{"formula": "Ru2B3", "sg": "P63/mmc", "measured": "volume = 9.36 Å³/atom (diffraction)", "xc": "PET-OMat-S (machine-learned potential)", "V/N [Å3/atom]": 9.5}
{"formula": "La2RhCuZn4", "sg": "Amm2", "xc": "r2SCAN", "V/N [Å3/atom]": 19.3}
{"formula": "La8Au2Ga", "sg": "C2/m", "xc": "r2SCAN", "V/N [Å3/atom]": 31.3}
{"formula": "BaAuGa3", "sg": "Cmcm, orthorhombic", "xc": "r2SCAN", "V/N [Å3/atom]": 22.4}
{"formula": "Cs3Au2Cl", "sg": "P4/mmm, tetragonal", "xc": "PBEsol", "V/N [Å3/atom]": 35.4}
{"formula": "KBaBi", "sg": "F-43m", "xc": "HSE06", "V/N [Å3/atom]": 48.9}
{"formula": "Y2Ir2Si", "sg": "C2/c, monoclinic", "xc": "r2SCAN", "V/N [Å3/atom]": 19.7}
{"formula": "Rh2Al2Si", "sg": "P-3m1, trigonal", "xc": "PBEsol", "V/N [Å3/atom]": 14.7}
{"formula": "Mn4CoNi3Ge4", "sg": "Pm, monoclinic", "xc": "r2SCAN", "V/N [Å3/atom]": 13.3}
{"formula": "CaY2Te3", "sg": "P-3m1, trigonal", "xc": "PBEsol", "V/N [Å3/atom]": 29.0}
{"formula": "Ba21OSe6S8F12", "sg": "Cm, monoclinic", "xc": "r2SCAN", "V/N [Å3/atom]": 28.7}
{"formula": "β1-trinickel silicide", "xc": "B3LYP", "V/N [Å3/atom]": 10.8}
{"formula": "Ga4BAs5", "sg": "I-4m2, tetragonal", "case": "-1% uniaxial strain along [100]", "xc": "CHGNet 0.3.0 (machine-learned potential)", "V/N [Å3/atom]": 21.2}
{"formula": "Ra5SnI5", "sg": "C2/m, monoclinic", "xc": "r2SCAN+rVV10", "V/N [Å3/atom]": 51.3}
{"formula": "Hf3VPd12", "sg": "P4/mmm", "xc": "r2SCAN", "V/N [Å3/atom]": 15.5}
{"formula": "AuAsF6", "sg": "F-43m, cubic", "xc": "r2SCAN", "V/N [Å3/atom]": 14.9}
{"formula": "Nb6TiPt", "sg": "Pm-3", "xc": "PBEsol", "V/N [Å3/atom]": 17.2}
{"formula": "Mg3AgGa4", "sg": "Immm, orthorhombic", "xc": "r2SCAN", "V/N [Å3/atom]": 18.8}
{"formula": "C10H12Br8MnN6", "sg": "P-1, triclinic", "xc": "r2SCAN+rVV10", "V/N [Å3/atom]": 15.0}
{"formula": "Rb3HgNp2O9", "sg": "P-3m1, trigonal", "xc": "r2SCAN", "V/N [Å3/atom]": 16.1}
{"formula": "B3As2Sb", "sg": "P3m1, trigonal", "xc": "PBEsol", "V/N [Å3/atom]": 15.1}
{"formula": "Np2O2S", "sg": "P-3m1, trigonal", "xc": "r2SCAN", "V/N [Å3/atom]": 18.3}
{"formula": "MgSiPAs", "sg": "I212121", "xc": "PBEsol", "V/N [Å3/atom]": 21.9}
{"formula": "CdNiC2O6", "sg": "R-3", "case": "+1% biaxial strain in the (0001) plane", "xc": "HSE06", "V/N [Å3/atom]": 10.3}
{"formula": "kesterite Cu2ZnSnSe4", "sg": "I-4", "case": "at 6 GPa", "measured": "Cu2ZnSnSe4 (I-42m) at ambient pressure: volume = 22.93 Å³/atom (diffraction)", "xc": "r2SCAN", "V/N [Å3/atom]": 21.4}
{"formula": "ZrIrSi", "sg": "P2_1/m, monoclinic", "xc": "r2SCAN", "V/N [Å3/atom]": 16.1}
{"formula": "NbSn3S2Se6", "sg": "P2/m, monoclinic", "case": "-1% uniaxial strain along [001]", "xc": "r2SCAN+rVV10", "V/N [Å3/atom]": 24.9}
{"formula": "K6TeCl4", "sg": "Cmcm, orthorhombic", "xc": "r2SCAN+rVV10", "V/N [Å3/atom]": 33.6}
{"formula": "C5H5ClN2", "sg": "P2_1/c, monoclinic", "measured": "volume = 11.54 Å³/atom (298 K, diffraction)", "xc": "r2SCAN+rVV10", "V/N [Å3/atom]": 9.9}
{"formula": "RbAg2SbS4", "sg": "P3_221, trigonal", "measured": "volume = 26.49 Å³/atom (diffraction)", "xc": "vdW-DF2", "V/N [Å3/atom]": 29.7}
{"formula": "TiMo5Ir2", "sg": "P-4m2, tetragonal", "case": "+1.5% uniaxial strain along [100]", "xc": "r2SCAN", "V/N [Å3/atom]": 15.5}
{"formula": "technetium(VI) fluoride", "sg": "P-31m, trigonal", "xc": "LDA", "V/N [Å3/atom]": 11.2}